1. AuBaIn₂Sn (No. 107): r²SCAN unscreened free-carrier plasma energy ħω_p 4.56 eV, lowest principal unscreened plasma frequency 3.26 eV, lowest plasmon excitation energy 10.96 eV, plasmonic quality factor −ε1/ε2 at 633 nm 0.17, fraction of incident sunlight absorbed by an opaque specimen 41 %, fraction of daylight transmitted by a 10-nm-thick film 20 %
2. AlCs₂FH₄ (No. 123): SevenNet-0 (machine-learned potential) V/N 21.0 Å^3/atom
3. Bi₆Ca₄O₁₃ (No. 38): HSE06 calculated electronic band gap Eg with SOC included 2.79 eV [expt.: band gap 2.82 eV (powder, diffuse reflectance)]
4. GeMgN₂ (No. 8), V_Ge, 2a position, fractional coordinates 0.75, 0, 0.27, equilibrated with the crystal's decomposition phases: r²SCAN with HSE06 band edges (remark: further charges may be stable) defect formation energy at the valence band maximum (q = +2) 5.88 eV, defect formation energy at the valence band maximum (q = +1) 6.07 eV, defect formation energy at the valence band maximum (q = 0) 6.57 eV, defect formation energy at the valence band maximum (q = -1) 8.40 eV, defect formation energy at the valence band maximum (q = -2) 10.56 eV, defect formation energy at the valence band maximum (q = -3) 12.87 eV
5. PtRhW (No. 44): r²SCAN C11 579 GPa, C12 242 GPa, C13 125 GPa, C22 468 GPa, C23 262 GPa, C33 512 GPa
6. AlAu₂CaGa (No. 129): r²SCAN (remark: metallic, and in good metals electrons carry most of the heat) Pugh's ratio B/G 3.18, P-wave velocity VP 3.78 km s⁻¹, shear wave velocity 1.78 km s⁻¹, vm 2.00 km s⁻¹, ΘD 219 K, theoretical minimum κL 0.55 W/mK
7. spinel Ga₂O₄Zn, F_O: HSE06 (remark: further charges may be stable) ε(+/0) − Ev 4.37 eV, donor ionization energy (+/0) 0.03 eV
8. FH₄LiNO₃P (No. 14): r²SCAN+rVV10 and r²SCAN Frohlich constant for electrons 2.74, polaron binding energy E_pol (electron) 195 meV, electron-polaron mass m_pol 0.93 mₑ, mean longitudinal optical phonon energy 69 meV
9. Cs₂F₆LiW (No. 59): r²SCAN+U E above hull 39 meV per atom, volumetric mass density 5.53 g/cm³
10. CuFe₂Ge (No. 123): r²SCAN ΔHf -0.03 eV atom⁻¹
11. Br₂LaS₂Sb (No. 14), F_S, 4e site (0.16, 0.07, 0.81): r²SCAN+rVV10 with HSE06 band edges ε(+/0) − Ev 1.59 eV, donor ionization energy (+/0) 1.40 eV, acceptor ionization energy (0/-) 2.61 eV, Ec − ε(0/-) 0.38 eV
12. BaFeRuAs2 (I-4m2): r²SCAN incompressibility 75 GPa
13. CdCe₂Cs₂S₆ (No. 12): r²SCAN+rVV10 average QTAIM atomic volume of Cs 37.4 Å^3, average QTAIM atomic volume of Ce 18.4 Å^3, average QTAIM atomic volume of Cd 17.8 Å^3, average QTAIM atomic volume of S 32.6 Å^3
14. AsHfSbZr (No. 186): r²SCAN volume-specific absorption cross-section σ_abs/V of a small sphere in H₂O (400–700 nm) 13 μm²/μm³, volume-specific absorption cross-section σ_abs/V of a small sphere in H₂O (700–1350 nm) 6.0 μm²/μm³
15. Au (Fm-3m), In migration by the vacancy mechanism, fcc, on Au's site, paired with a vacancy of Au: r²SCAN migration barrier for 3D diffusion 0.50 eV, energy of the highest-lying transition state in which the impurity atom moves 0.34 eV, activation energy for diffusion 0.80 eV, vacancy formation energy (VFE) 0.46 eV, impurity-vacancy binding energy (positive for attraction) 0.16 eV [expt.: Au (phase not stated): activation energy of diffusion 36.7 kcal/mol (polycrystal, for In, 973 to 1273 K)]
16. Ga4AlN4As (I-4m2), at 5 GPa: SevenNet-0 (machine-learned potential) (remark: doubtful: it relaxed to a cell whose proportions differ from the given one's by over 8%) lowest optical-branch frequency at the BZ center (negative for an imaginary mode) 60.47 cm^-1
17. SrIr4Ga2Ge4 (I-42m): r²SCAN effective mass of holes in the a–b plane 0.47 mₑ, m*h,∥c 0.24 mₑ
18. Ca₂LaO₆Sb (No. 7): r²SCAN centre of the most intense infrared absorption band 378 cm^-1, intensity of the strongest IR band 904 km/mol, total integrated IR intensity 7597 km/mol, largest ωLO among the polar modes 698 cm^-1
19. Mg₂S₃Zn (No. 36): HSE06 calculated band gap 4.25 eV
20. AsTi (No. 194): r²SCAN ρ(300 K) 37.0 micro-ohm cm
21. Co₆Ge₄La (No. 187): r²SCAN magnetization M 0.00 Bohr magnetons per atom
22. Sr2Pt4CuGe3 (P-4m2): r²SCAN C11 156 GPa, C12 72.2 GPa, C13 108 GPa, C33 154 GPa, C44 37.5 GPa, C66 5.9 GPa
23. ClIn₅S₅ (No. 11): r²SCAN elastic shear modulus 19 GPa, Young modulus 49 GPa
24. Ag₄Mg₅Pd (No. 123): r²SCAN median phonon energy weighted by contribution to the resistivity at 77 K 9.2 meV